Computed values

DFT-r2SCAN predicts that monoclinic Ba$_{3}$PdIn (C2/m) has an elastic stiffness C46 of -2.3 GPa. DFT-r2SCAN predicts that orthorhombic BaSr$_{2}$Au$_{4}$ (Immm) has an absorptive part of the interband relative permittivity at 0.5 eV of 34, an absorptive part of the interband relative permittivity at 0.75 eV of 22, an absorptive part of the interband relative permittivity at 1 eV of 14, an absorptive part of the interband relative permittivity at 1.25 eV of 16, an absorptive part of the interband relative permittivity at 1.5 eV of 16 and an absorptive part of the interband relative permittivity at 2 eV of 11. PET-OMAD-S (machine-learned potential) predicts that monoclinic Ga$_{2}$AlB$_{3}$N$_{2}$P$_{4}$ (Cm) ((001) plane strained biaxially by +0.75%) (remark: without LO-TO splitting) has an ω$_{max}$(Γ) of 891 cm^-1. DFT-r2SCAN gives tetragonal Sr$_{2}$RuNbO$_{6}$ (I4/m) a Curie temperature T$_{C}$ of 328 K, a mean-field transition temperature T$_{MF}$ of 423 K, a Weiss temperature of 423 K and a magnon energy bandwidth of 335 meV. MS0 gives cubic NbCd$_{3}$ (Pm$\bar{3}$m) a formation enthalpy of 0.1 eV atom⁻¹. DFT-r2SCAN predicts that trigonal BiScOsO$_{6}$ (P$\bar{3}$1c) has a Bader volume averaged over Bi sites of 17.5 Å3, a Bader volume averaged over Sc sites of 8.3 Å3, a Bader volume averaged over Os sites of 10.2 Å3 and a Bader volume averaged over O sites of 13.6 Å3. MACE-MPA-0 (machine-learned potential) predicts that paramontroseite vanadium dioxide ((001) plane strained biaxially by -2%) has a cell volume per atom of 11 Å^3/atom. In experiments on unstrained VO2 (Pnma), the volume is 11.21 Å³/atom (diffraction). DFT-r2SCAN gives monoclinic Sr$_{2}$Ru$_{2}$BP$_{2}$ (C2/m) a N_4d(E$_{F}$) of Sr in states/(eV·Sr atom) of 0.23, a N_4d(E$_{F}$) of Ru in states/(eV·Ru atom) of 0.48, a N_2p(E$_{F}$) of B in states/(eV·B atom) of 0.16 and a N_3p(E$_{F}$) of P in states/(eV·P atom) of 0.25.